First-principles data

ZnTe / DFT (PBEsol) / G$_{H}$ 24.15 GPa / Hill-averaged Young's modulus 62.75 GPa / stiffness matrix element C11 72.90 GPa / stiffness matrix element C12 41.57 GPa / stiffness matrix element C44 32.29 GPa [observed: shear modulus 23.4 GPa, Young's modulus 61.3 GPa (bulk sample, nanoindentation), C11 71.3 GPa (cubic), C12 40.7 GPa (cubic), C44 31.3 GPa (B3, single crystal, 295 K)]
Sr2SeO in P4/mmm / DFT (PBEsol) / G$_{H}$ 37.70 GPa / Hill-averaged Young's modulus 92.48 GPa / highest zone-center phonon frequency of the computed cell 229.7 cm^-1 / Poisson's ratio (Voigt–Reuss–Hill average) 0.227 / longitudinal wave velocity of the polycrystalline aggregate 4.810 km s⁻¹ / isotropic aggregate V$_{S}$ 2.860 km s⁻¹
ordered Ga$_{0.5}$Al$_{0.5}$P in P3m1, (0001) in-plane biaxial strain of -1% / DFT (PBEsol) / G$_{H}$ 48.11 GPa / Hill-averaged Young's modulus 122.7 GPa / stiffness matrix element C11 163.2 GPa / stiffness matrix element C12 62.87 GPa / stiffness matrix element C13 44.92 GPa
wulfenite (PbMoO$_{4}$) / DFT (PBEsol) / G$_{H}$ 26.63 GPa / Hill-averaged Young's modulus 71.42 GPa / stiffness matrix element C11 114.0 GPa / stiffness matrix element C12 70.09 GPa / stiffness matrix element C13 54.05 GPa [observed: shear modulus 24.5 GPa (wulfenite, single crystal, 298 K, isotropic average), Young's modulus 66 GPa, C11 107.2 GPa (single crystal), C12 68.3 GPa (experiment of Coquin 1971), C13 50.7 GPa (experiment of Gabrielyan 1975)]
lonsdaleite Si / DFT (PBEsol) / G$_{H}$ 60.44 GPa / Hill-averaged Young's modulus 149.3 GPa / stiffness matrix element C11 185.1 GPa / stiffness matrix element C12 54.59 GPa / stiffness matrix element C13 38.77 GPa [observed: Si (Fd-3m): shear modulus 65 GPa (single crystal, approximate), Young's modulus 179 GPa (single crystal, 298 K, whisker)]
RuSe$_{2}$ in Pa-3, pressurized to 1.5 GPa / DFT (PBEsol) / G$_{H}$ 104.7 GPa / Hill-averaged Young's modulus 260.1 GPa / stiffness matrix element C11 358.2 GPa / stiffness matrix element C12 73.73 GPa / stiffness matrix element C44 85.07 GPa
SnOS in P2$_{1}$3 / PET-OMAD-S (machine-learned potential) / G$_{H}$ 26.87 GPa / Hill-averaged Young's modulus 74.32 GPa / stiffness matrix element C11 146.1 GPa / stiffness matrix element C12 85.33 GPa / stiffness matrix element C44 24.75 GPa / Poisson's ratio (Voigt–Reuss–Hill average) 0.383
CsCl in R-3m / PET-OMAD-S (machine-learned potential) / G$_{H}$ 10.53 GPa / Hill-averaged Young's modulus 26.44 GPa / stiffness matrix element C11 36.80 GPa / stiffness matrix element C12 8.64 GPa / stiffness matrix element C44 8.65 GPa / Poisson's ratio (Voigt–Reuss–Hill average) 0.256 [observed: CsCl (CsCl type, Pm-3m): Poisson's ratio 0.266 (298 K, Hill average from single-crystal constants, ultrasonic pulse); CsCl (Pm-3m): Young's modulus 25 GPa; CsCl (cubic, Pm-3m): shear modulus 10 GPa (polycrystal, 293 K)]
GaAl2As3 in I-4m2 / PET-OMAD-S (machine-learned potential) / G$_{H}$ 36.57 GPa / Hill-averaged Young's modulus 92.61 GPa / Poisson's ratio (Voigt–Reuss–Hill average) 0.266 / empirically predicted hardness H$_{V}$ 5.522 GPa / longitudinal wave velocity of the polycrystalline aggregate 5.215 km s⁻¹ / isotropic aggregate V$_{S}$ 2.944 km s⁻¹
TiSi3Ru4 in Im-3m / PET-OMAD-S (machine-learned potential) / G$_{H}$ 127.1 GPa / Hill-averaged Young's modulus 325.9 GPa / highest zone-center phonon frequency of the computed cell 320.2 cm^-1 / mixing enthalpy with respect to Pm-3m TiRu and Pm-3m SiRu -101.8 meV per atom / Poisson's ratio (Voigt–Reuss–Hill average) 0.282 / longitudinal wave velocity of the polycrystalline aggregate 6.893 km s⁻¹
NbPt$_{2}$ in Immm / PET-OMAD-S (machine-learned potential) / G$_{H}$ 105.4 GPa / Hill-averaged Young's modulus 275.6 GPa / Poisson's ratio (Voigt–Reuss–Hill average) 0.307 / longitudinal wave velocity of the polycrystalline aggregate 4.688 km s⁻¹ / isotropic aggregate V$_{S}$ 2.475 km s⁻¹ / Debye temperature from elastic constants 330.2 K
In2GaAs3 in I-4m2 / DFT (PBEsol) (remark: doubtful) / G$_{H}$ 29.30 GPa / Hill-averaged Young's modulus 75.47 GPa / stiffness matrix element C11 101.9 GPa / stiffness matrix element C12 29.21 GPa / stiffness matrix element C13 45.86 GPa / stiffness matrix element C33 87.85 GPa
ZrGeO$_{4}$ in Pmn2$_{1}$ / rigid-ion Morse (force field) / G$_{H}$ 120.8 GPa / Hill-averaged Young's modulus 315.3 GPa / Poisson's ratio (Voigt–Reuss–Hill average) 0.305 / longitudinal wave velocity of the polycrystalline aggregate 8.700 km s⁻¹ / isotropic aggregate V$_{S}$ 4.607 km s⁻¹ / Debye temperature from elastic constants 687.6 K
ordered Sn$_{0.25}$Si$_{0.75}$O$_{2}$ in Immm / PET-OMAD-S (machine-learned potential) / G$_{H}$ 148.2 GPa / Hill-averaged Young's modulus 371.8 GPa / highest zone-center phonon frequency of the computed cell 906.3 cm^-1 / Poisson's ratio (Voigt–Reuss–Hill average) 0.254 / longitudinal wave velocity of the polycrystalline aggregate 9.364 km s⁻¹ / isotropic aggregate V$_{S}$ 5.376 km s⁻¹
ZrCu$_{2}$Zn in Fm-3m / PET-OMAD-S (machine-learned potential) / G$_{H}$ 33.92 GPa / Hill-averaged Young's modulus 93.46 GPa / stiffness matrix element C11 154.1 GPa / stiffness matrix element C12 114.0 GPa / stiffness matrix element C44 48.18 GPa / Poisson's ratio (Voigt–Reuss–Hill average) 0.378
rocksalt RbBr in Fm-3m, pressurized to 1.5 GPa / DFT (PBEsol) / G$_{H}$ 7.91 GPa / Hill-averaged Young's modulus 21.12 GPa / stiffness matrix element C11 52.53 GPa / stiffness matrix element C12 5.72 GPa / stiffness matrix element C44 3.02 GPa [observed: RbBr (Fm-3m) at ambient pressure: shear modulus 6.46 GPa, Young's modulus 17 GPa (polycrystal, 298 K), C11 31.07 GPa (300 K), C12 4.74 GPa, C44 3.9 GPa (single crystal, 298 K, adiabatic)]
Ti$_{3}$CN$_{2}$ in P-3m1 / PET-MAD-S 1.6 (machine-learned potential) / G$_{H}$ 165.9 GPa / Hill-averaged Young's modulus 408.1 GPa / stiffness matrix element C11 466.3 GPa / stiffness matrix element C12 139.7 GPa / stiffness matrix element C13 155.4 GPa / stiffness matrix element C33 433.4 GPa
AlInO$_{3}$ in R3c / MACE-MPA-0+D3(BJ) (machine-learned potential) / G$_{H}$ 95.71 GPa / Hill-averaged Young's modulus 242.5 GPa / stiffness matrix element C11 360.5 GPa / stiffness matrix element C12 156.6 GPa / stiffness matrix element C13 90.46 GPa / stiffness matrix element C33 228.6 GPa
pyrite-type RuS2 in Pa-3 / DFT (PBEsol) / G$_{H}$ 132.4 GPa / Hill-averaged Young's modulus 324.6 GPa / stiffness matrix element C11 448.3 GPa / stiffness matrix element C12 71.66 GPa / stiffness matrix element C44 104.3 GPa
GaB$_{2}$N$_{2}$P in P3m1 / PET-OMat-S (machine-learned potential) / G$_{H}$ 53.35 GPa / Hill-averaged Young's modulus 145.7 GPa / stiffness matrix element C11 256.9 GPa / stiffness matrix element C12 167.9 GPa / stiffness matrix element C13 79.94 GPa / stiffness matrix element C33 473.2 GPa
clausthalite (PbSe) / DFT-LDA / G$_{H}$ 31.68 GPa / Hill-averaged Young's modulus 80.83 GPa / stiffness matrix element C11 152.0 GPa / stiffness matrix element C12 14.18 GPa / stiffness matrix element C44 17.69 GPa / Poisson's ratio (Voigt–Reuss–Hill average) 0.276 [observed: shear modulus 25.4 GPa, Young's modulus 66.9 GPa (clausthalite), C11 123.7 GPa (300 K), C12 19.3 GPa (rock salt, 298 K), C44 16 GPa (cubic), Poisson's ratio 0.29 (300 K, ultrasonic pulse-echo)]
WMoC in R3m / SevenNet-l3i5 (machine-learned potential) / G$_{H}$ 76.88 GPa / Hill-averaged Young's modulus 208.4 GPa / stiffness matrix element C11 325.8 GPa / stiffness matrix element C12 180.3 GPa / stiffness matrix element C13 193.2 GPa / stiffness matrix element C33 380.6 GPa
LiBr in Fm-3m, in the unit cell of LiCl / r2SCAN meta-GGA / G$_{H}$ 40.69 GPa / Hill-averaged Young's modulus 102.0 GPa / stiffness matrix element C11 130.2 GPa / stiffness matrix element C12 38.20 GPa [observed: unstrained LiBr (NaCl structure, Fm-3m): Young's modulus 37.67 GPa (polycrystal, 298 K, Voigt-Reuss-Hill average of single-crystal constants, from single-crystal elastic constants); unstrained LiBr (rock salt, Fm-3m): shear modulus 14.7 GPa (300 K, Hill average of single-crystal elastic constants, ultrasonic pulse)]
α-Li$_{2}$O / DFT (PBEsol) / G$_{H}$ 72.54 GPa / Hill-averaged Young's modulus 169.1 GPa / stiffness matrix element C11 209.7 GPa / stiffness matrix element C12 21.62 GPa / stiffness matrix element C44 60.92 GPa [observed: Young's modulus 140 GPa (ceramic), C11 202 GPa (300 K, inelastic neutron scattering), C12 21.5 GPa (300 K, inelastic neutron scattering), C44 59 GPa (300 K, inelastic neutron scattering)]